Simulation summary

| compound | symmetry | case | theory | remark | energy of formation [eV per atom] | measured |
|---|---|---|---|---|---|---|
| PtSb3Te4Y8 | R-3m | - | r2SCAN+rVV10 | - | -1.49 | - |
| ZnPdBr6 | C2/m | - | r2SCAN+rVV10 | - | -0.49 | - |
| Ba7Cu16O16Y | I-42m | - | r2SCANh | - | -1.52 | - |
| Fe2GaNi | I4/mmm | - | DFT-r2SCAN | doubtful: it includes the strain energy of another functional's geometry | -0.14 | - |
| HMgPt | P4/mmm | - | DFT-r2SCAN | - | -0.56 | - |
| Mg4CdS5 | I-4m2 | - | DFT-r2SCAN | - | -1.48 | - |
| As2NaNiRb | Cmcm | - | DFT-r2SCAN | - | -0.51 | - |
| Cl8CsMoTl2 | P2/m | - | r2SCAN+U+rVV10 | - | -1.24 | - |
| FMnS5 | P1 | - | r2SCAN+rVV10 | - | -0.57 | - |
| Au7Ge4Sr3 | Imm2 | - | DFT-r2SCAN | - | -0.54 | - |
| Mg2O3Zn | P21/m | - | DFT-r2SCAN | - | -2.55 | - |
| Ag2AsInSe4 | Aem2 | - | DFT-r2SCAN | - | -0.26 | - |
| K3Pm2SmO6 | C2/m | - | DFT-r2SCAN | - | -2.89 | - |
| AuRu3Sc4 | P4/mmm | - | DFT-r2SCAN | - | -0.69 | - |
| Ca2GeN2Rh2Si | P21/m | 2:2 superlattice | DFT (LDA) | - | -1.04 | - |
| η-AuSn4 | Ccce | - | r2SCAN0 | - | 0.09 | AuSn4 (Aea2): formation enthalpy = -39.5 kJ/mol (solution calorimetry) |
| TiCoRuSi | F-43m | - | DFT-r2SCAN | - | -0.74 | - |
| MgMnO8P2Sr | P-1 | - | r2SCAN+U | - | -2.87 | - |
| AsBaSbZn2 | P4/nmm | - | DFT-HSE06 | doubtful: it includes the strain energy of another functional's geometry | -0.62 | - |
| Ga4SSb2Sn | I-42m | - | DFT (LDA) | - | -0.21 | - |
| Br5InK2Pb | Cmc21 | - | r2SCAN+rVV10 | - | -1.33 | - |
| Cu2Ge4Sc3 | C2/m | - | DFT-r2SCAN | - | -0.64 | - |
| MoSi5Sn6 | P3m1 | - | DFT-HSE06 | - | 0.41 | - |
| CuSn4 | Ccce | - | optB88-vdW | doubtful: it includes the strain energy of another functional's geometry | 0.04 | - |
| GeMn7N2 | P4/mmm | - | DFT-r2SCAN | - | -0.34 | - |
| CuGaHg2STe3 | Cm | - | PBEsol+D3(BJ) | doubtful: it includes the strain energy of another functional's geometry | -0.17 | - |
| BaSn2O5 | Cmmm | - | DFT-r2SCAN | - | -2.12 | - |
| C20H22CuN4O8 | P-1 | - | r2SCAN+rVV10 | - | -0.38 | - |
| La3GaO | P4/mmm | - | DFT-r2SCAN | - | -1.43 | - |
| Ce2Na3Se6Tl | C2/m | - | r2SCAN+rVV10 | - | -1.51 | - |
| MoPt2S6 | C2/m | - | optB88-vdW | doubtful: it includes the strain energy of another functional's geometry | -0.48 | - |
| Al2AuTi2 | P4/mbm | - | DFT-r2SCAN | - | -0.44 | - |